DFT results

With r2SCAN, we obtain for cubic FeNb3 [Pm-3n] an average atomic basin volume of niobium from Bader analysis of 16.6 Å³ and an average atomic basin volume of iron from Bader analysis of 16.5 Å³.
Calculations on Cs2CrO4 [Pnma] with PBEsol yield a heat of formation of -2.08 eV per atom. Measurements on it find a formation enthalpy of -1430 kJ/mol (298 K, thermochemical tables).
With r2SCAN, we obtain for orthorhombic IrRhNiCr [Pmm2] a stiffness matrix element C11 of 430 GPa, a stiffness matrix element C12 of 173 GPa, a stiffness matrix element C13 of 94.8 GPa, a stiffness matrix element C22 of 327 GPa, a stiffness matrix element C23 of 160 GPa and a stiffness matrix element C33 of 455 GPa.
Calculations on orthorhombic K2CsCl3 (010) [Immm] (13.1 Å thin film) with HSE12 (remark: doubtful: it includes the strain energy of another functional's geometry) yield a surface energy of 0.09 J m-2.
With r2SCAN, we obtain for tetragonal Ga2Ir2SrB [P4/mmm] an Ir–B nearest-neighbor distance of 2.08 Å, an Ir–Ga nearest-neighbor distance of 2.63 Å and a Sr–B nearest-neighbor distance of 2.93 Å.
With r2SCAN+U, we obtain for Cs2VF6 [Cmcm] a 1D u_rms(Cs) at 298 K of 0.142 Å, a 1D u_rms(V) at 298 K of 0.116 Å and a 1D u_rms(F) at 298 K of 0.165 Å.
With r2SCAN, we obtain for the (0001) surface of LiAlN [P-3m1] an E_vac − E_VBM of 1.79 eV.
With PBEsol, we obtain for hexagonal PdNbSi [P-62m] a minimum optical phonon frequency ω_min at the Γ point (imaginary modes negative) of 121.5 cm⁻¹.